DFT results

Sr2Co2O5 (Ima2) was studied in DFT-HSE06, where its theoretical smallest valence-to-conduction band separation at the same k-point equals 2.71 eV.
Zn5O4F2 (Amm2) was studied in DFT-HSE06, where its theoretical smallest valence-to-conduction band separation at the same k-point equals 2.89 eV.
Within DFT-HSE06, CoMgP2O7 (P-1) is found to have a theoretical smallest valence-to-conduction band separation at the same k-point of 4.87 eV.
Cs2SiOS2 (P-1) was studied in DFT-HSE06, where its theoretical smallest valence-to-conduction band separation at the same k-point equals 4.53 eV and its theoretical band-gap energy (incl. SOC) equals 4.47 eV.
Within DFT-HSE06, CsAgCu2I4 (I222) is found to have a theoretical smallest valence-to-conduction band separation at the same k-point of 3.90 eV, a theoretical band-gap energy (incl. SOC) of 3.56 eV and a theoretical minimum direct band gap with spin-orbit coupling of 3.74 eV.
Within DFT-HSE06, darapskite (Na3(NO3)(SO4)·H2O) is found to have a theoretical smallest valence-to-conduction band separation at the same k-point of 5.21 eV and a theoretical band-gap energy (incl. SOC) of 5.18 eV.
CuBiTe2 (P3m1) was studied in DFT-HSE06, where its theoretical smallest valence-to-conduction band separation at the same k-point equals 1.06 eV.
K3Sr2PtO6 (C2/m) was studied in DFT-HSE06, where its theoretical smallest valence-to-conduction band separation at the same k-point equals 1.27 eV.
Within DFT-HSE06, Nd2B6O10(OH)4·H2O (C2/c) (remark: 4f levels left out) is found to have a theoretical smallest valence-to-conduction band separation at the same k-point of 7.39 eV.
Within r2SCAN+rVV10, Zn2HgCs2Br6 (P-1) is found to have a theoretical smallest valence-to-conduction band separation at the same k-point of 4.03 eV and a theoretical band-gap energy (incl. SOC) of 3.92 eV.
FeSb3P4O16 (Pm) was studied in DFT-HSE06, where its theoretical smallest valence-to-conduction band separation at the same k-point equals 1.90 eV and its theoretical band-gap energy (incl. SOC) equals 1.89 eV.
Within DFT-HSE06, AmRa4O5 (I4) is found to have a theoretical smallest valence-to-conduction band separation at the same k-point of 0.63 eV.
Within DFT-HSE06, C12H8F12I2N2 (P-1) is found to have a theoretical smallest valence-to-conduction band separation at the same k-point of 5.43 eV, a theoretical band-gap energy (incl. SOC) of 5.11 eV and a theoretical minimum direct band gap with spin-orbit coupling of 5.18 eV.
VInCdF6 (C2) was studied in DFT-HSE06, where its theoretical smallest valence-to-conduction band separation at the same k-point equals 3.23 eV.
Within DFT-HSE06, NaAsS2 (R-3) is found to have a theoretical smallest valence-to-conduction band separation at the same k-point of 3.19 eV. In the lab, NaAsS2 (P21/c) shows a band gap of 2.23 eV.
C8H6ClNO2 (P212121) was studied in r2SCAN+rVV10, where its theoretical smallest valence-to-conduction band separation at the same k-point equals 3.42 eV.
Within DFT-HSE06, PuPbK2Br8 (P2/m) is found to have a theoretical smallest valence-to-conduction band separation at the same k-point of 1.08 eV.
Within r2SCAN+rVV10, Au2O7Te2 (Pba2) is found to have a theoretical smallest valence-to-conduction band separation at the same k-point of 1.51 eV and a theoretical band-gap energy (incl. SOC) of 1.55 eV.
Within GW (G₀W₀@r2SCAN), HgK4As2 (R-3m) is found to have a theoretical smallest valence-to-conduction band separation at the same k-point of 1.93 eV, a QP weight at the VBM of 0.73, a Z_CBM of 0.79, a theoretical band-gap energy (incl. SOC) of 1.85 eV and a theoretical minimum direct band gap with spin-orbit coupling of 1.85 eV.
Ca4GeBr4 (C2/m) was studied in DFT-HSE06, where its theoretical smallest valence-to-conduction band separation at the same k-point equals 1.09 eV and its theoretical band-gap energy (incl. SOC) equals 0.98 eV.
DyNa3Cl6 (P21/c) was studied in r2SCAN+rVV10 (remark: 4f levels left out), where its theoretical smallest valence-to-conduction band separation at the same k-point equals 5.88 eV.
La2SF4 (R-3m) was studied in DFT-HSE06, where its theoretical smallest valence-to-conduction band separation at the same k-point equals 4.84 eV, its theoretical band-gap energy (incl. SOC) equals 4.79 eV, its crystallographic density Dx equals 5.67 g/cm³ and its formation energy ΔEcp relative to the most competing phases equals 4 meV per atom.
Within DFT-HSE06, Np2SrN4 (I41/amd) is found to have a theoretical smallest valence-to-conduction band separation at the same k-point of 2.39 eV.
VI2 (R-3m) was studied in DFT-HSE06, where its theoretical smallest valence-to-conduction band separation at the same k-point equals 3.74 eV and its theoretical band-gap energy (incl. SOC) equals 3.64 eV.
Within DFT-HSE06, UKCs2Se4 (P2/m) is found to have a theoretical smallest valence-to-conduction band separation at the same k-point of 1.80 eV.
GdKCs2I6 (Fm-3m) was studied in DFT-HSE06, where its theoretical smallest valence-to-conduction band separation at the same k-point equals 4.11 eV and its theoretical band-gap energy (incl. SOC) equals 3.77 eV.
MgLa2O4 (Pbcm) was studied in DFT-HSE06, where its theoretical smallest valence-to-conduction band separation at the same k-point equals 5.19 eV and its theoretical band-gap energy (incl. SOC) equals 5.08 eV.
Within DFT-HSE06, Pu3RbCs2F12 (R-3m) is found to have a theoretical smallest valence-to-conduction band separation at the same k-point of 3.11 eV.
Within DFT-HSE06, LaK3P2S8 (P21/c) is found to have a theoretical smallest valence-to-conduction band separation at the same k-point of 3.46 eV and a theoretical band-gap energy (incl. SOC) of 3.46 eV.
Ba2ZrS4 (I4/mmm) (on the r2SCAN+rVV10 structure) was studied in G₀W₀@PBE, where its theoretical smallest valence-to-conduction band separation at the same k-point equals 1.86 eV.
Within optB86b-vdW, gurimite (V2Ba3O8) is found to have a theoretical smallest valence-to-conduction band separation at the same k-point of 3.90 eV. As measured, it has an optical gap of 4.0 eV (rhombohedral, fundamental absorption boundary, optical absorption).
Within DFT-HSE06, AlGa4InN6 (Pmm2) is found to have a theoretical smallest valence-to-conduction band separation at the same k-point of 2.43 eV.